Calculated properties

SeO2 [Pmc21], +1.5% biaxial strain in the (100) plane by HSE06+D3 => lattice constant a 5.065 Å, lattice constant b 4.570 Å, lattice constant c 7.919 Å, density 4.021 g/cm³, mean distance to the nearest neighbour 1.675 Å, longest distance from O to its first shell of neighbours 1.792 Å; vs observed: unstrained SeO2 (downeyite, P42/mbc): density = 4.161 g/cm³ (X-ray)
Zr2N2Te [Immm] by HSE06 => lattice constant a 3.730 Å, lattice constant b 4.099 Å, lattice constant c 12.72 Å, density 5.774 g/cm³, mean distance to the nearest neighbour 2.312 Å, shortest distance from Te to its first shell of neighbours 2.983 Å
Ga2BN2P [Imm2] by r2SCAN => lattice constant a 3.207 Å, lattice constant b 9.318 Å, lattice constant c 4.673 Å, density 4.977 g/cm³, mean distance to the nearest neighbour 1.790 Å, shortest distance from P to its first shell of neighbours 1.988 Å
spinel-type K2Zn(CN)4 by HSE06 => lattice constant a 12.637 Å; vs observed: a = 12.565 Å (spinel)
CuC2N3 [Cmcm], Pd-on-Cu substitution, substitution level 1/6 by r²SCAN+D3(BJ) => lattice constant a 3.336 Å, lattice constant b 5.758 Å, lattice constant c 15.70 Å, mean distance from the doped site to its 2 nearest neighbours 1.951 Å, change in volume per atom -0.891 %
Ni3Co [P63/mmc], -1.2% biaxial strain in the (0001) plane by PBEsol => lattice constant a 4.839 Å, lattice constant c 4.035 Å, density 9.538 g/cm³, mean distance to the nearest neighbour 2.413 Å, shortest distance from Ni to its first shell of neighbours 2.411 Å, longest distance from Ni to its first shell of neighbours 2.457 Å
ScMnPt2 [P4/mmm], -1.2% biaxial strain in the (001) plane by PBEsol => lattice constant a 4.013 Å, lattice constant c 3.768 Å, density 13.41 g/cm³, mean distance to the nearest neighbour 2.752 Å, shortest distance from Mn to its first shell of neighbours 2.752 Å, longest distance from Mn to its first shell of neighbours 2.837 Å
γ-CuTi-type TiAg by optB86b-vdW => lattice constant a 2.892 Å, lattice constant c 8.104 Å; vs observed: a = 2.903 Å
Cu2ZnSiSe3Te [Cm], Hg-on-Cu substitution, substitution level 1/8 by r2SCAN => lattice constant a 8.074 Å, lattice constant b 8.099 Å, lattice constant c 6.934 Å, mean distance from the doped site to its 4 nearest neighbours 2.681 Å, change in volume per atom 3.230 %
LiAuC2 [P-6m2] by r2SCAN => lattice constant a 3.785 Å, lattice constant c 5.201 Å, density 5.866 g/cm³, mean distance to the nearest neighbour 1.683 Å, mean distance from Li to its 6 nearest neighbours 2.271 Å
SnSiGe2 [P1] by r2SCAN => lattice constant a 4.114 Å, lattice constant b 7.160 Å, lattice constant c 13.63 Å
Sr8Pd12Cu4SnSb15 [Imm2] by r2SCAN => lattice constant a 9.264 Å, lattice constant b 9.320 Å, lattice constant c 21.57 Å
argyrodite Ag8GeS6 by r2SCAN => lattice constant a 15.187 Å, lattice constant b 7.489 Å, lattice constant c 10.618 Å; vs observed: a = 15.147, b = 7.469, c = 10.584 Å (powder X-ray diffraction, on the paper's own axes)
Rh5Ni [P4/mmm], -2% uniaxial strain along [001] by r2SCAN => lattice constant a 2.698 Å, lattice constant c 10.82 Å, density 12.09 g/cm³, mean distance to the nearest neighbour 2.602 Å, shortest distance from Ni to its first shell of neighbours 2.534 Å, longest distance from Ni to its first shell of neighbours 2.698 Å
half-Heusler HfPtSn by PBE => lattice constant a 6.387 Å; vs observed: a = 6.31 Å (diffraction)
tetragonal CsAuBr3 perovskite by BEEF-vdW => lattice constant a 8.080 Å, lattice constant c 11.892 Å; vs observed: a = 7.759, c = 11.308 Å (tetragonal distorted perovskite, powder X-ray diffraction)
Zr10Cu4InGa [Cmmm], P = 15 GPa by r2SCAN => lattice constant a 5.900 Å, lattice constant b 15.86 Å, lattice constant c 5.900 Å, density 8.129 g/cm³, mean distance to the nearest neighbour 2.794 Å, shortest distance from Ga to its first shell of neighbours 2.950 Å
Ge3Si11 [Cm] by PBEsol => lattice constant a 16.91 Å, lattice constant b 3.885 Å, lattice constant c 9.500 Å
S [P21/c], -1.2% biaxial strain in the (100) plane by r²SCAN+D3(BJ) => lattice constant a 9.818 Å, lattice constant b 7.605 Å, lattice constant c 9.213 Å, density 2.215 g/cm³, mean distance to the nearest neighbour 2.002 Å, shortest distance from S to its first shell of neighbours 1.974 Å; vs observed: S (P21/c): a = 9.68, b = 7.641, c = 9.409 Å (163 K, X-ray structure analysis, on the paper's own axes); unstrained S (monoclinic, P21/c): density = 2 g/cm³ (298 K)
phase II CsNO3 by r2SCAN => lattice constant a 10.881 Å, lattice constant c 7.709 Å; vs observed: a = 10.902, c = 7.74 Å (diffraction)
CsBe4As3 [P4/mmm] by HSE06 => lattice constant a 3.794 Å, lattice constant c 10.40 Å, density 4.367 g/cm³, mean distance to the nearest neighbour 2.449 Å, shortest distance from Be to its first shell of neighbours 2.252 Å, longest distance from Be to its first shell of neighbours 2.917 Å
rock-salt ThS by vdW-DF3-opt2 => lattice constant a 5.693 Å; vs observed: a = 5.68 Å (rock-salt)
Pt2Cu3 [C2/m] by r2SCAN => lattice constant a 8.264 Å, lattice constant b 3.791 Å, lattice constant c 5.858 Å
Hg2Zn3S2Te3 [R3m] by r2SCAN => lattice constant a 4.262 Å, lattice constant c 52.47 Å, density 6.304 g/cm³, mean distance to the nearest neighbour 2.532 Å, shortest distance from Zn to its first shell of neighbours 2.313 Å, longest distance from Zn to its first shell of neighbours 2.634 Å